DFT results

According to r²SCAN, 15R-ZnS [R3m] (at 600 K) has an a-axis lattice thermal conductivity of 13 W/mK, a lattice thermal conductivity along the b axis of 13 W/mK and a κ_lat (c axis) of 13 W/mK.
According to r²SCAN+rVV10, C3H4LiN7O [P-1] (temperature: 300 K) has a lattice thermal conductivity along the b axis of 2.0 W/mK and a κ_lat (c axis) of 4.1 W/mK.
According to r²SCAN+U, Co3(C2O4)(SeO3)2 [C2/m] (temperature: 600 K) has a κph of 2.1 W/mK, an isotopically pure lattice thermal conductivity of 2.1 W/mK, a phonon thermal conductivity κph in grains of size 100 nm of 1.8 W/mK, a lattice thermal diffusivity (D_lat) of 0.70 mm²/s, a CV/V of 2.95 MJ/(m³ K) and an anharmonic phonon linewidth as a percentage of phonon frequency (weighted by heat capacity) of 7.7.
Experiment gives Cu3SbS4 (I-42m) a thermal conductivity of 2.7 W/(m K) (300 K) and a thermal conductivity of 3.96 W/(m K) (polycrystal, 300 K). According to r²SCAN, Cu3SbS4 [Pmn21] (at 300 K) has an a-axis lattice thermal conductivity of 5.6 W/mK, a lattice thermal conductivity along the b axis of 5.2 W/mK and a κ_lat (c axis) of 5.6 W/mK.
At the r²SCAN+rVV10 level, InTe2Se [P21/m] (temperature: 300 K) (remark: metallic, and in good metals electrons carry most of the heat; the lattice part leaves out scattering by electrons, so may be too high) shows an a-axis lattice thermal conductivity of 2.2 W/mK, a lattice thermal conductivity along the b axis of 2.1 W/mK and a κ_lat (c axis) of 0.46 W/mK.
According to r²SCAN+rVV10, ZnMnTe2 [R3m] (temperature: 300 K) has an a-axis lattice thermal conductivity of 9.1 W/mK, a lattice thermal conductivity along the b axis of 9.1 W/mK and a κ_lat (c axis) of 8.9 W/mK.
At the r²SCAN+rVV10 level, SrCa8As6 [R-3] (temperature: 300 K) shows a κph of 2.1 W/mK, an isotopically pure lattice thermal conductivity of 2.1 W/mK, a phonon thermal conductivity κph in grains of size 100 nm of 1.6 W/mK, a lattice thermal diffusivity (D_lat) of 1.5 mm²/s, a CV/V of 1.37 MJ/(m³ K) and an anharmonic phonon linewidth as a percentage of phonon frequency (weighted by heat capacity) of 2.6.
According to r²SCAN, Hf2FePtBi2 [I-42d] (temperature: 600 K) has a κph of 3.4 W/mK, an isotopically pure lattice thermal conductivity of 3.4 W/mK, a phonon thermal conductivity κph in grains of size 100 nm of 2.5 W/mK, a lattice thermal diffusivity (D_lat) of 1.7 mm²/s, a CV/V of 1.95 MJ/(m³ K) and an anharmonic phonon linewidth as a percentage of phonon frequency (weighted by heat capacity) of 1.6.
According to r²SCAN, calcium ferrite-type SrSc2O4 (temperature: 600 K) has an a-axis lattice thermal conductivity of 2.9 W/mK, a lattice thermal conductivity along the b axis of 5.5 W/mK and a κ_lat (c axis) of 2.6 W/mK.
At the r²SCAN level, Tm(SeO3)F [P21/c] (temperature: 300 K) shows a κph of 2.8 W/mK, an isotopically pure lattice thermal conductivity of 2.8 W/mK, a phonon thermal conductivity κph in grains of size 100 nm of 2.1 W/mK, a lattice thermal diffusivity (D_lat) of 1.1 mm²/s, a CV/V of 2.51 MJ/(m³ K) and an anharmonic phonon linewidth as a percentage of phonon frequency (weighted by heat capacity) of 2.3.
At the r²SCAN level, MgMnIn4S8 [R3m] (at 600 K) shows a κph of 2.5 W/mK, an isotopically pure lattice thermal conductivity of 2.5 W/mK, a phonon thermal conductivity κph in grains of size 100 nm of 1.5 W/mK, a lattice thermal diffusivity (D_lat) of 1.4 mm²/s, a CV/V of 1.81 MJ/(m³ K) and an anharmonic phonon linewidth as a percentage of phonon frequency (weighted by heat capacity) of 5.1.
At the r²SCAN+U level, Ni3Cr2O8 [C2221] (temperature: 300 K) shows a κph of 10 W/mK, an isotopically pure lattice thermal conductivity of 10 W/mK, a phonon thermal conductivity κph in grains of size 100 nm of 5.8 W/mK, a lattice thermal diffusivity (D_lat) of 3.4 mm²/s, a CV/V of 2.97 MJ/(m³ K) and an anharmonic phonon linewidth as a percentage of phonon frequency (weighted by heat capacity) of 1.6.
At the r²SCAN+rVV10 level, YBiS3 [P21/m] (temperature: 600 K) shows a lattice thermal conductivity along the b axis of 3.0 W/mK.
According to r²SCAN, BaSrF4 [P4/mmm] (temperature: 300 K) has an a-axis lattice thermal conductivity of 6.0 W/mK, a lattice thermal conductivity along the b axis of 6.0 W/mK and a κ_lat (c axis) of 5.2 W/mK.
At the r²SCAN level, Na2Ca3Si3O10 [C2/c] (temperature: 600 K) shows a κph of 2.5 W/mK, an isotopically pure lattice thermal conductivity of 2.5 W/mK, a phonon thermal conductivity κph in grains of size 100 nm of 2.1 W/mK, a lattice thermal diffusivity (D_lat) of 0.87 mm²/s, a CV/V of 2.83 MJ/(m³ K) and an anharmonic phonon linewidth as a percentage of phonon frequency (weighted by heat capacity) of 4.4.
At the r²SCAN+U level, MnInMoF6 [P-31c] (temperature: 300 K) shows a κph of 0.83 W/mK, an isotopically pure lattice thermal conductivity of 0.83 W/mK, a phonon thermal conductivity κph in grains of size 100 nm of 0.80 W/mK, a lattice thermal diffusivity (D_lat) of 0.40 mm²/s, a CV/V of 2.06 MJ/(m³ K) and an anharmonic phonon linewidth as a percentage of phonon frequency (weighted by heat capacity) of 7.3.